Simulation summary

Task: estimate the r2SCAN result for Hf2Zr6C3 [R-3m].
Answer: net spin moment 0.00 μB per atom

Q: What does r²SCAN+rVV10 give for tin monoselenide [P2_1/m, no. 11]?
A: The E above hull is 16 meV per atom, the cohesive energy is 3.55 eV/atom, the density ρ is 6.13 g cm⁻³ and the SOC-corrected formation energy is -0.452 eV/atom.
Measurements on SnSe (Pnma) find a cohesive energy of 619 kJ/mol (heats of formation) and a formation enthalpy of -89.96 kJ/mol, or -0.4662 eV/atom. Measurements on SnSe (orthorhombic, Pnma) find a density of 6.18 g/cm³.

Task: estimate the r2SCAN result for the yttrium gallium sulfide Y5GaS4 [I4/m, no. 87].
Answer: abs(CQ) for S 1.39 MHz and highest ν_NQR(S) 0.793 MHz

Q: What does r2SCAN give for Nb5Mo3 intermetallic [P4/mmm, no. 123]?
A: The Nb 4d partial density of states at the Fermi level per eV per Nb atom is 0.55 and the Mo 4d partial density of states at the Fermi level per eV per Mo atom is 0.60.

Q: What does r²SCAN+rVV10 give for the lanthanum scandium antimonide LaScSb2 [R-3m, no. 166]?
A: The heat of formation is -1.29 eV/atom.

Task: estimate the r²SCAN+rVV10 result for Sr4SbAsO [I4mm, no. 107].
Answer: electron DOS effective mass 0.34 m_0, effective DOS Nc (T = 300 K) 4.9e+18 cm^-3, gap to the next-higher conduction band 0.44 eV, hole eff. mass 0.51 m_0, density of states effective mass of holes 1.7 m_0 and NV (300 K) 5.6e+19 cm^-3

Task: estimate the r2SCAN result for the cadmium beryllium selenide CdBe2Se3 [Fdd2, no. 43] (at 600 K).
Answer: lattice thermal conductivity κL in the a direction 3.1 W/(m K), b-axis lattice thermal conductivity 3.0 W/(m K) and LTC along the c-axis 3.0 W/(m K)

Q: What does r2SCAN give for MnZrGeN3 [P6_3mc, no. 186]?
A: The maximum local moment m_max is 3.56 μB, the Js is 0.00 T, the magnitude of the spin polarization at the Fermi level is 0.00 % and the energy gain of the FM state over the most stable alternative spin configuration is -67 meV per magnetic atom.

Q: What does r2SCAN give for Sr2CuF6 [Cmce]?
A: The heat of formation is -3.45 eV/atom.

Q: What does HSE06 give for CoRh3Pt2Al8 intermetallic [Cm, no. 8]?
A: The calculated bandgap energy is 0.00 eV.

Q: What does MS-B86bl give for Ga2AsN [P-4m2, no. 115]?
A: The volume is 16.7 Å³ per atom.

Q: What does r2SCAN give for Bi(SeO3)Cl [P2_12_12_1, no. 19]?
A: The wavenumber of the most intense Raman band is 194 cm^-1, the Raman peak area percent (strongest line) is 19, the Raman efficiency (strongest line) is 350 ×10⁻⁹ per cm per sr, the Raman efficiency summed over all modes is 1900 ×10⁻⁹ per cm per sr and the average ion-clamped dielectric constant is 4.08.

Task: estimate the r2SCAN result for the barium iridium oxide Ba5Ir2O9 [P321, no. 150].
Answer: K/G 2.32, longitudinal sound velocity 4.20 km/s, speed of sound (transverse waves) 2.20 km/s, mean sound velocity vm 2.46 km/s, Debye temperature TD 287 K and glass limit of κ_lat 0.74 W/(m K)

Q: What does r2SCAN give for Zr5Fe4Ir intermetallic [P4/mmm, no. 123]?
A: The density of states at the Fermi level is 0.73 per eV per atom.

Task: estimate the G₀W₀@HSE06 with spin-orbit coupling result for the barium yttrium silver telluride BaYAgTe3 [Cmcm, no. 63].
Answer: signed inversion gap at the G0W0 level (negative when bands are inverted) 1.96 eV and G0W0 class margin 1.96 eV

Task: estimate the r2SCAN result for RbGe3NbO9 [P-6c2].
Answer: G 37.9 GPa, Young modulus 96.3 GPa, Poisson ratio 0.27, density ρ 4.05 g cm⁻³, bulk modulus of elasticity 67.5 GPa and universal anisotropic index 0.28

Task: estimate the r²SCAN+rVV10 result for BaGa2Se2S2 [Cccm, no. 66].
Answer: vibrational free energy at 50 K 31 meV per atom, vibrational free energy at 100 K 27 meV per atom, vibrational free energy at 200 K 6 meV per atom, vibrational free energy at 298 K -26 meV per atom, vibrational free energy at 600 K -165 meV per atom and vibrational free energy at 1000 K -408 meV per atom

Q: What does r2SCAN give for Sr3Mg4Sn4 [Immm]?
A: The product of resistivity and electron mean free path along the least favourable axis is 344 ×10⁻¹⁶ Ω m².

Q: What does PET-OMAD-S (machine-learned potential) give for SrGa3Al intermetallic [I4mm, no. 107]?
A: The softest optical mode frequency at q = 0 (negative if unstable) is 24.43 cm^-1.

Q: What does r2SCAN give for NiPd3Zn [C2/m]?
A: The abs(CQ) for Zn is 6.03 MHz and the highest ν_NQR(Zn) is 1.74 MHz.

Task: estimate the PBEsol result for Co7Fe intermetallic [Imm2, no. 44].
Answer: heat of formation 0.02 eV/atom

Task: estimate the r2SCAN result for Mg2Ni3Si [P63/mmc].
Answer: heat of formation -0.43 eV/atom

Q: What does HSE06 give for SnGeSi14 [P1]?
A: The calculated HOMO-LUMO gap is 0.172 eV and the calculated maximum gap around the Fermi energy is 0.203 eV.

Q: What does rVV10 give for TlCl2Br [Cm] (at 3 GPa)?
A: The calculated bandgap energy is 1.18 eV.